{"compound": "ilmenite-type magnesium metagermanate", "space_group": "R-3", "system": "at 4 GPa", "method": "HSE06@PBE", "calculated bandgap energy [eV]": 5.95, "experimental value": "MgGeO3 (Pbca) at ambient pressure: optical gap 5.68 eV (polycrystal, 295 K, diffuse reflectance)"}
{"compound": "TiMo2", "space_group": "I4/mmm", "method": "DFT-PBE", "basal-plane ρλ [10⁻¹⁶ Ω m²]": 6.154}
{"compound": "ScInN2", "space_group": "P4/mmm", "method": "DFT-r2SCAN", "c33 [GPa]": 315.8, "c44 [GPa]": 141.9}
{"compound": "Ti2Ta2Hg2C3", "space_group": "P-3m1", "system": "(0001) slab", "method": "r2SCAN+rVV10", "specific surface energy [J m⁻²]": 1.12}
{"compound": "defect chalcopyrite cadmium thiogallate", "method": "an optimally tuned hybrid (PBE-based)", "tuned short-range exact-exchange mixing parameter [%]": 29.0, "mean-square spread of the Wannier orbital chosen for optimal tuning [Å²]": 2.47}
{"compound": "Cs3AlS3", "space_group": "C2/m", "method": "DFT-r2SCAN", "cell volume per atom [Å3/atom]": 35.3}
{"compound": "Tb2TcAl", "space_group": "Fm-3m", "method": "r2SCAN+rVV10", "density ρ [g/cc]": 8.50, "density of states at the Fermi energy [per eV per atom]": 0.658}
{"compound": "Sr2MgHg3Bi4", "space_group": "P3m1", "method": "r2SCAN+rVV10", "density ρ [g/cc]": 8.45, "E_hull (compound itself excluded from the hull) [meV/atom]": 88, "atomization energy per atom [eV/atom]": 2.24, "density of states at the Fermi energy [per eV per atom]": 0.09}
{"compound": "CsAs3O4Cl2", "space_group": "P1", "method": "r2SCANh", "cell volume per atom [Å3/atom]": 23.3}
{"compound": "KOH·2H2O", "space_group": "P4mm", "method": "PBEsol, at 300 K with vibrations", "mean atomic volume at T = 300 K from the PBEsol functional with lattice vibrations [Å3/atom]": 9.50}
{"compound": "MnCr2O6", "space_group": "P21", "method": "r2SCAN+U", "cell volume per atom [Å3/atom]": 9.4}
{"compound": "sodium yttrium sulfide", "space_group": "R-3m", "method": "r2SCAN+rVV10", "cell volume per atom [Å3/atom]": 22.3, "experimental value": "volume 22.49 Å³/atom (302 K, diffraction)"}